Simulation summary

BaRu2GeP in I4mm was studied in HSE06 (remark: without LO-TO splitting), where its maximum zone-center phonon frequency (no LO-TO splitting) equals 377 1/cm.
Within GFN1-xTB (tight binding), B2NP in P-4m2, #115 (remark: without LO-TO splitting) is found to have a maximum zone-center phonon frequency (no LO-TO splitting) of 945 1/cm.
Within r2SCAN+U, PbFeO(BO3) in Pnma, #62 (remark: without LO-TO splitting) is found to have a maximum zone-center phonon frequency (no LO-TO splitting) of 1297 1/cm.
FePtPdNi in P2/m, #10 was studied in MACE-MPA-0 (machine-learned potential) (remark: without LO-TO splitting), where its maximum zone-center phonon frequency (no LO-TO splitting) equals 243 1/cm.
Mg2NiAl3 in P63/mmc was studied in PET-OMat-S (machine-learned potential) (remark: without LO-TO splitting), where its maximum zone-center phonon frequency (no LO-TO splitting) equals 452 1/cm.
chalcopyrite AgAlS2 in I-42d (+2.4% biaxial strain in the (001) plane, other dimensions held) was studied in PET-OMAD-S (machine-learned potential) (remark: without LO-TO splitting), where its maximum zone-center phonon frequency (no LO-TO splitting) equals 401 1/cm.
CsCuZnTiS4 in P2, #3 was studied in HSEsol (remark: without LO-TO splitting), where its maximum zone-center phonon frequency (no LO-TO splitting) equals 442 1/cm.
Within PET-OMat-S (machine-learned potential), Sn4GePb3 in Pmm2, #25 (remark: without LO-TO splitting) is found to have a maximum zone-center phonon frequency (no LO-TO splitting) of 181 1/cm.
Na3HgF6 in R3, #146 (pressure: 8 GPa) was studied in PBEsol (remark: without LO-TO splitting), where its maximum zone-center phonon frequency (no LO-TO splitting) equals 452 1/cm.
Ti2TaAl3 in Cmmm was studied in HSE06 (remark: without LO-TO splitting), where its maximum zone-center phonon frequency (no LO-TO splitting) equals 329 1/cm.
Ti2Pt2InBi in I-42d was studied in PBEsol (remark: without LO-TO splitting), where its maximum zone-center phonon frequency (no LO-TO splitting) equals 250 1/cm.
Ti3Sn2S5Se5 in P3m1, #156 (fixed Hf3Sn2S5Se5 cell) was studied in rVV10 (remark: without LO-TO splitting), where its maximum zone-center phonon frequency (no LO-TO splitting) equals 306 1/cm.
SrPd2SiAs in I4mm was studied in PBEsol (remark: without LO-TO splitting), where its maximum zone-center phonon frequency (no LO-TO splitting) equals 312 1/cm.
Within PBEsol, Al5N4As in Imm2, #44 (remark: without LO-TO splitting) is found to have a maximum zone-center phonon frequency (no LO-TO splitting) of 727 1/cm.
Within r2SCAN+U, Mg3NiO4 in Pm-3m, #221 (remark: without LO-TO splitting) is found to have a maximum zone-center phonon frequency (no LO-TO splitting) of 537 1/cm.
Within r2SCAN, Ac2O2Se in P-3m1, #164 (remark: without LO-TO splitting) is found to have a maximum zone-center phonon frequency (no LO-TO splitting) of 374 1/cm.
Within HSE06, Sn7C in Pmm2, #25 (remark: without LO-TO splitting) is found to have a maximum zone-center phonon frequency (no LO-TO splitting) of 524 1/cm.
Within PBEsol, YCu4Zn2 in I4/mmm, #139 (under biaxial strain of +2.25% in the (001) plane) (remark: without LO-TO splitting) is found to have a maximum zone-center phonon frequency (no LO-TO splitting) of 281 1/cm.
Ho5Re2O12 in C2/m, #12 was studied in PBEsol+U (remark: without LO-TO splitting), where its maximum zone-center phonon frequency (no LO-TO splitting) equals 836 1/cm.
Within PBEsol, TaW2Mo in C2/m (remark: without LO-TO splitting) is found to have a maximum zone-center phonon frequency (no LO-TO splitting) of 248 1/cm.
Within PBEsol, LaGaCO in R-3m, #166 (remark: without LO-TO splitting) is found to have a maximum zone-center phonon frequency (no LO-TO splitting) of 636 1/cm.
Within r2SCAN, BaIn2O4 in P21/c, #14 (remark: without LO-TO splitting) is found to have a maximum zone-center phonon frequency (no LO-TO splitting) of 711 1/cm.
Within r2SCAN, Au3AgNi2 in P4/mmm, #123 (remark: without LO-TO splitting) is found to have a maximum zone-center phonon frequency (no LO-TO splitting) of 214 1/cm.
Within r2SCAN, delafossite AgInO2 in R-3m, #166 (+2.4% strain along [1-100], no Poisson relaxation) (remark: without LO-TO splitting) is found to have a maximum zone-center phonon frequency (no LO-TO splitting) of 596 1/cm. Experimentally, unstrained AgInO2 (3-layer polytype, R-3m) has a highest zone-centre phonon of 614 cm⁻¹ (powder, Raman).
Within PBEsol, Ge3N2 in R-3m, #166 (remark: without LO-TO splitting) is found to have a maximum zone-center phonon frequency (no LO-TO splitting) of 515 1/cm.
IrPS in P213, #198 was studied in r2SCAN (remark: without LO-TO splitting), where its maximum zone-center phonon frequency (no LO-TO splitting) equals 473 1/cm.
Within PET-MAD-S 1.6 (machine-learned potential), La4Zn3 in R-3, #148 (remark: without LO-TO splitting) is found to have a maximum zone-center phonon frequency (no LO-TO splitting) of 128 1/cm.
Within r2SCAN, Ag2HgSiSe2S2 in C2, #5 (remark: without LO-TO splitting) is found to have a maximum zone-center phonon frequency (no LO-TO splitting) of 503 1/cm.
Within HSE06, Mg4ZnCd3Al4 in P-43m (remark: without LO-TO splitting) is found to have a maximum zone-center phonon frequency (no LO-TO splitting) of 249 1/cm.
Within PET-OMat-S (machine-learned potential), TiNb3B4 in Pmm2, #25 (remark: without LO-TO splitting) is found to have a maximum zone-center phonon frequency (no LO-TO splitting) of 645 1/cm.
MnFe2Sb2(PO4)6 in R-3 was studied in r2SCAN+U (remark: without LO-TO splitting), where its maximum zone-center phonon frequency (no LO-TO splitting) equals 1242 1/cm.
NbPt in Pnma, #62 was studied in r2SCAN (remark: without LO-TO splitting), where its maximum zone-center phonon frequency (no LO-TO splitting) equals 234 1/cm.